DFT (r2SCAN) gives Na2BiAcF8 (Pmmm) a volume of 15 Å³/atom. DFT (r2SCAN) gives Ta8Co (#139) a volume of 17 Å³/atom. DFT (r2SCAN) predicts that LiMg6Ga3 (#186) has a volume of 20 Å³/atom. As measured, unstrained ZnAl2Se4 (I-4) has a volume of 23.58 Å³/atom (diffraction). HISS gives ZnAl2Se4 (P-42m) (+0.75% uniaxial strain along [110]) a volume of 24 Å³/atom. r²SCAN+rVV10 gives Sc2InS (#166) a volume of 21 Å³/atom. DFT (r2SCAN) gives MgCd2(PO4)2 (#2) a volume of 13 Å³/atom. WC predicts that NaCl-type MgSe has a volume of 20 Å³/atom. r²SCAN+rVV10 predicts that Ag2AuBr6 (#14) has a volume of 28 Å³/atom. DFT (r2SCAN) gives TlIn2GaSe4 (#23) a volume of 28 Å³/atom. DFT (r2SCAN) predicts that Sr3Sm2UN6 (C2/m) has a volume of 17 Å³/atom. WC gives CaBi2O6 (P-31m) a volume of 15 Å³/atom. r²SCAN+D3(BJ) gives InSiS3 (#162) (ε_biax = -1% in the (0001) plane) a volume of 21 Å³/atom. DFT (r2SCAN) gives TiNb4Tc5 (#123) a volume of 16 Å³/atom. DFT-PBEsol predicts that UCu2P2 (#164) (ε_biax = +1.5% in the (10-10) plane) has a volume of 16 Å³/atom. DFT-PBEsol gives LuSnSbO6 (#149) a volume of 13 Å³/atom. r²SCAN+U predicts that Li2MnNb2O5 (#160) has a volume of 10 Å³/atom.